Calculated properties

When rock salt PbSe is calculated with DFT-PBE, the constant-pressure heat capacity (Cp) at 300 K is 52.56 J/(mol K) and the entropy at 298.15 K is 106.02 J/(mol K). As measured, it has a heat capacity of 50.2 J/(mol K) and a standard entropy of 102.5 J/(mol K) (298.15 K, evaluated compilation). When cubic In3GaSb4 (P-43m, No. 215) is calculated with PET-OMAD-S (machine-learned potential), the minimum optical phonon frequency ω_min at the Γ point (imaginary modes negative) is 41.37 cm^-1, the mean coefficient of linear thermal expansion at T = 300 K is 6.699 ppm/K, the Grüneisen γ(300 K) is 0.709, the constant-pressure heat capacity (Cp) at 300 K is 193.68 J/(mol K) and the entropy at 298.15 K is 344.40 J/(mol K). We ran DFT-PBEsol on Heusler TiCu2In (Fm-3m) and found that its minimum optical phonon frequency ω_min at the Γ point (imaginary modes negative) is 139.8 cm^-1, its mean coefficient of linear thermal expansion at T = 300 K is 12.75 ppm/K, its Grüneisen γ(300 K) is 1.946, its constant-pressure heat capacity (Cp) at 300 K is 98.16 J/(mol K) and its entropy at 298.15 K is 141.84 J/(mol K). When face-centered cubic Al (at 10 GPa) is calculated with DFT-PBEsol, the mean coefficient of linear thermal expansion at T = 300 K is 11.81 ppm/K, the Grüneisen γ(300 K) is 1.766, the constant-pressure heat capacity (Cp) at 300 K is 22.51 J/(mol K) and the entropy at 298.15 K is 22.71 J/(mol K). In experiments on Al (Fm-3m) at ambient pressure, the linear thermal expansion coefficient is 23.8 10⁻⁶/K (mean value), the Grüneisen parameter is 2.17 (298 K, from thermal expansion data), the heat capacity is 24.3 J/(mol K) (300 K) and the standard entropy is 28.3 J/(mol K) (298.15 K). When tetragonal BaSmNi2O5 (P4/mmm, No. 123) is calculated with PBEsol, harmonic, at constant volume, the constant-volume heat capacity at 298 K (PBEsol, harmonic approximation) is 188.1 J/(mol K). We ran DFT-PBEsol on trigonal Ga2AlAs3 (P3m1, No. 156) and found that its entropy at 298.15 K is 188.22 J/(mol K). We ran DFT-PBEsol on rock-salt BaSe (Fm-3m) and found that its mean coefficient of linear thermal expansion at T = 300 K is 13.92 ppm/K, its Grüneisen γ(300 K) is 1.464, its constant-pressure heat capacity (Cp) at 300 K is 49.84 J/(mol K) and its entropy at 298.15 K is 91.12 J/(mol K). Experiment gives it a standard entropy of 90.8 J/(mol K) (B1, 298.15 K). When AlB2-type LuB2 is calculated with PBEsol, harmonic, at constant volume, the constant-volume heat capacity at 298 K (PBEsol, harmonic approximation) is 52.2 J/(mol K). We ran PET-OMAD-S (machine-learned potential) on tetragonal LaAgSb2 (P4/nmm, No. 129) (at 4 GPa) and found that its minimum optical phonon frequency ω_min at the Γ point (imaginary modes negative) is 54.80 cm^-1, its mean coefficient of linear thermal expansion at T = 300 K is 16.92 ppm/K, its Grüneisen γ(300 K) is 2.424, its constant-pressure heat capacity (Cp) at 300 K is 101.04 J/(mol K) and its entropy at 298.15 K is 176.12 J/(mol K). When LaAgSb2 (P4/nmm) at ambient pressure is measured, the linear thermal expansion coefficient is 15 10⁻⁶/K (single crystal, 300 K, capacitive dilatometry of Bud'ko et al.). We ran PET-OMAD-S (machine-learned potential) on WZ InP and found that its minimum optical phonon frequency ω_min at the Γ point (imaginary modes negative) is 52.06 cm^-1, its mean coefficient of linear thermal expansion at T = 300 K is 4.764 ppm/K, its linear thermal expansivity normal to the c-axis at 300 K is 3.483 ppm/K, its c-axis coefficient of thermal expansion (CTE) at 300 K is 7.328 ppm/K, its Grüneisen γ(300 K) is 0.612 and its constant-pressure heat capacity (Cp) at 300 K is 45.40 J/(mol K). Experimentally, InP (F-43m) has a linear thermal expansion coefficient of 4.56 10⁻⁶/K (300 K, handbook value) and a Grüneisen parameter of 0.6 (high-temperature value, thermal expansion). Experimentally, InP (cubic, F-43m) has a heat capacity of 45.44 J/(mol K). Experimentally, InP (sphalerite, F-43m) has a linear thermal expansion coefficient of 4.6 10⁻⁶/K (300 K). Experimentally, InP (zinc blende, F-43m) has a linear thermal expansion coefficient of 4.55 10⁻⁶/K (300 K). When tetragonal CdZnTe2 (P-4m2, No. 115) is calculated with PET-OMAD-S (machine-learned potential), the minimum optical phonon frequency ω_min at the Γ point (imaginary modes negative) is 44.51 cm^-1, the mean coefficient of linear thermal expansion at T = 300 K is 6.900 ppm/K, the Grüneisen γ(300 K) is 0.682, the constant-pressure heat capacity (Cp) at 300 K is 97.24 J/(mol K) and the entropy at 298.15 K is 176.60 J/(mol K). We ran PBEsol, harmonic on cubic K2NaSb (F-43m, No. 216) (element: Na) and found that its top-to-bottom frequency ratio of the lowest-lying gap in the PBEsol phonon spectrum (1 when there is no gap) is 1, its ZPE (PBEsol) is 17.9 meV atom⁻¹, its S_vib (298 K, PBEsol) is 188.8 J/(mol K), its average Na vibrational frequency (PBEsol) is 118 cm^-1, its sodium mean force constant ⟨F⟩ calculated with PBEsol is 20 N/m and its DFT-PBEsol per-axis ⟨u²⟩^(1/2) of Na at T = 0 K is 0.0853 Å.